Computed values

EuCuZnP2 (P3m1) | r2SCAN | ΔE_f -0.8 eV per atom
brucite MgH₂O₂, 2D slab, 2-layer slab | MACE-MPA-0+D3(BJ) (machine-learned potential) | energy of cleavage 0.5 J/m²
YbNiGa₄ (No. 63) | r2SCAN | ΔE_f -0.5 eV per atom
Mg₂Ni₆B (No. 225) | PBE | crystallographic density D_x 6.56 g/cc | E_hull (compound itself excluded from the hull) 0 meV atom⁻¹ | cohesive energy E_c 4.47 eV per atom | density of states at the Fermi energy 0.96 per eV per atom
ordered HgSe₀.₅Te₀.₅ (No. 160), copper incorporated on the mercury sublattice (next to 3 Se and 1 Te), 1/14 substitution | PBEsol | theoretical ε(lowest unoccupied) − ε(highest occupied) 0.000 eV
beta-tin Si (I41/amd) | PBE | mean density of states in a window of roughly ±0.2 eV centred on E_F 0.352 states/eV per atom | ⟨v_F⟩ 12.69 10⁵ m/s
Yb₂O₃ (ytterbium oxide) (No. 12) | r2SCAN | crystallographic density D_x 10.09 g/cc | E_hull (compound itself excluded from the hull) 45 meV atom⁻¹ | cohesive energy E_c 5.94 eV per atom; vs measured: Yb2O3 (Ia-3): density = 9170 kg/m³, or 9.17 g/cm³
Li2F (P-3m1), on the lattice of Ag2F | r2SCAN | ρ_0λ along c 387.4 10⁻¹⁶ Ω m²
RbGeBr₃ (rubidium germanium bromide) (No. 40) | r2SCAN+rVV10 | theoretical E_g 3.4 eV; vs measured: RbGeBr3 (perovskite): band gap = 2.74 eV
hcp scandium (No. 194) | PBE | mean density of states in a window of roughly ±0.2 eV centred on E_F 2.023 states/eV per atom | ⟨v_F⟩ 2.257 10⁵ m/s
ordered Ga₁.₅Al₀.₅O₃ (No. 146) | r2SCAN | mean longitudinal optical phonon energy ħω_LO 84 meV
Mn2SnS4 (Cmmm), transition: Néel | r2SCAN fit to orders | paramagnetic Curie temperature θ_p by total-energy mapping of magnetic orders -462 K | magnon band width W_mag (fit to spin configurations) 35 meV | magnon velocity from energy mapping 15.7 km/s
Mn₂SbI (No. 166) | r2SCAN+rVV10 | electron effective mass m* 0.32 m_e
NaAgAl₂S₄ (No. 7) | HSEsol | magnetic moment 0.0 Bohr magnetons per atom
PbMgO₃ (No. 148) | HSE06 | theoretical direct band gap 2.62 eV
RbLi₂I₃ (No. 115) | r2SCAN+rVV10 | B_0 16 GPa
LiNb₃O₈ (lithium triniobate) (No. 189) | HSE06 | theoretical direct band gap 3.71 eV | crystallographic density D_x 5.24 g/cc | E_hull (compound itself excluded from the hull) 76 meV atom⁻¹; vs measured: LiNb3O8 (P21/c): band gap = 3.71 eV (powder, diffuse reflectance)
SrAcTl₂ (No. 38) | r2SCAN | average volume per atom 36 Å³ per atom
Ho2CoPa4O14 (P42/mnm) | r2SCAN+U | B_0 151 GPa
Hf2NbC2N (P3m1) | PBE | average volume per atom 12 Å³ per atom
K₂Mg₂Te₃ (No. 119) | r2SCAN+rVV10 | magnetic moment 0.0 Bohr magnetons per atom
EuTaO2N (Pmma) | r2SCAN | average volume per atom 13 Å³ per atom
Ta₂NbN₃ (No. 174) | PBEsol | average volume per atom 11 Å³ per atom
ordered BiI₀.₅Br₀.₅ (No. 12) | r2SCAN+rVV10 | DOS effective mass of electrons m_de 0.37 m_e | smallest principal value of the conduction-band effective mass tensor 0.11 m_e | electron effective mass in the heaviest direction 2.10 m_e | splitting between the lowest and next conduction bands at the conduction band minimum 0.81 eV | DOS effective mass m_d* for holes 0.56 m_e | smallest principal effective mass of holes 0.28 m_e
LiPdAlSi (No. 216) | PBE | theoretical E_g 0.0 eV
CaPtSn (Pnma) | r2SCAN | crystallographic density D_x 8.75 g/cc | E_hull (compound itself excluded from the hull) -81 meV atom⁻¹ | cohesive energy E_c 4.68 eV per atom | density of states at the Fermi energy 0.38 per eV per atom
Na₃V₆N₁₁ (No. 100) | r2SCAN0 | theoretical E_g 2.4 eV
Bi₄O₇ (No. 4) | r2SCAN+rVV10 | lowest zone-center optical phonon frequency 43 cm^-1 | highest Γ-point phonon frequency including LO–TO splitting 647 cm^-1 | average polar-mode frequency ⟨ω⟩ 88 cm^-1
LiRhO₃ (No. 161) | r2SCAN | magnetic moment 0.4 Bohr magnetons per atom
X2-LSO | r2SCAN | crystallographic density D_x 7.42 g/cc | E_hull (compound itself excluded from the hull) -10 meV atom⁻¹ | cohesive energy E_c 7.06 eV per atom; vs measured: density = 7.4 g/cm³
SnPbS2 (P4/mmm), (110) surface, 5.9 Å film | LAK | valence band maximum below the vacuum level 4.3 eV
ReRu₂B₃ (No. 109) | r2SCAN | average volume per atom 10 Å³ per atom